Calculated properties

HSE06 gives LiPd<sub>2</sub>Cu<sub>9</sub> (#164) an isotropic aggregate V<sub>P</sub> of 4.439 km/s, a speed of sound (shear waves, polycrystal) of 2.151 km/s and a θ<sub>D</sub> from elastic constants of 308.7 K. PBEsol predicts that Y2AgHgGa4Al2 (C222) has an isotropic aggregate V<sub>P</sub> of 4.526 km/s, a speed of sound (shear waves, polycrystal) of 2.477 km/s and a θ<sub>D</sub> from elastic constants of 308.5 K. SevenNet-l3i5 (machine-learned potential) predicts that BaCaHf2O6 (Fm-3m) has an isotropic aggregate V<sub>P</sub> of 6.332 km/s, a speed of sound (shear waves, polycrystal) of 3.638 km/s and a θ<sub>D</sub> from elastic constants of 495.1 K. PBEsol gives Nb3VFe4Sb4 (P-43m) an isotropic aggregate V<sub>P</sub> of 5.760 km/s, a speed of sound (shear waves, polycrystal) of 3.017 km/s and a θ<sub>D</sub> from elastic constants of 393.0 K. PET-OMat-S (machine-learned potential) predicts that VMnFeSn (#216) has an isotropic aggregate V<sub>P</sub> of 6.043 km/s, a speed of sound (shear waves, polycrystal) of 3.204 km/s and a θ<sub>D</sub> from elastic constants of 449.8 K. PET-OMAD-S (machine-learned potential) predicts that Hf<sub>4</sub>BN<sub>3</sub> (#221) has an isotropic aggregate V<sub>P</sub> of 5.787 km/s, a speed of sound (shear waves, polycrystal) of 3.454 km/s and a θ<sub>D</sub> from elastic constants of 498.6 K. PET-MAD-S 1.6 (machine-learned potential) gives KHgF<sub>3</sub> (#221) an isotropic aggregate V<sub>P</sub> of 3.786 km/s, a speed of sound (shear waves, polycrystal) of 1.491 km/s and a θ<sub>D</sub> from elastic constants of 190.4 K. PBEsol predicts that MoMnAs (#215) has an isotropic aggregate V<sub>P</sub> of 5.966 km/s, a speed of sound (shear waves, polycrystal) of 3.007 km/s and a θ<sub>D</sub> from elastic constants of 406.3 K. PBEsol predicts that SrCuGa<sub>2</sub>Sn (#44) has an isotropic aggregate V<sub>P</sub> of 3.837 km/s, a speed of sound (shear waves, polycrystal) of 2.002 km/s and a θ<sub>D</sub> from elastic constants of 241.7 K. MACE-MPA-0 (machine-learned potential) predicts that Cu<sub>5</sub>Al (#216) has an isotropic aggregate V<sub>P</sub> of 4.811 km/s, a speed of sound (shear waves, polycrystal) of 2.367 km/s and a θ<sub>D</sub> from elastic constants of 336.4 K. PET-OMAD-S (machine-learned potential) predicts that RuO2 (Pa-3) has an isotropic aggregate V<sub>P</sub> of 7.974 km/s, a speed of sound (shear waves, polycrystal) of 4.439 km/s and a θ<sub>D</sub> from elastic constants of 699.2 K. Experimentally, RuO2 (P42/mnm) has a Debye temperature of 544 K (single crystal, calorimetric, T^3 term of specific heat down to 2 K). PET-OMat-S (machine-learned potential) predicts that HfMnCoRh (#216) has an isotropic aggregate V<sub>P</sub> of 4.634 km/s, a speed of sound (shear waves, polycrystal) of 2.433 km/s and a θ<sub>D</sub> from elastic constants of 329.3 K. PBEsol predicts that Y<sub>2</sub>ZrScSn<sub>4</sub> (#8) has an isotropic aggregate V<sub>P</sub> of 4.487 km/s, a speed of sound (shear waves, polycrystal) of 2.448 km/s and a θ<sub>D</sub> from elastic constants of 279.6 K. PET-OMAD-S (machine-learned potential) gives MgCu2-type ZrW<sub>2</sub> an isotropic aggregate V<sub>P</sub> of 4.674 km/s, a speed of sound (shear waves, polycrystal) of 2.278 km/s and a θ<sub>D</sub> from elastic constants of 289.9 K. HSE06 gives Sc<sub>4</sub>HfZrN<sub>4</sub> (#12) an isotropic aggregate V<sub>P</sub> of 7.318 km/s, a speed of sound (shear waves, polycrystal) of 4.369 km/s and a θ<sub>D</sub> from elastic constants of 597.8 K. PBEsol gives TaFeNi<sub>2</sub> (#123) an isotropic aggregate V<sub>P</sub> of 5.698 km/s, a speed of sound (shear waves, polycrystal) of 3.104 km/s and a θ<sub>D</sub> from elastic constants of 452.3 K.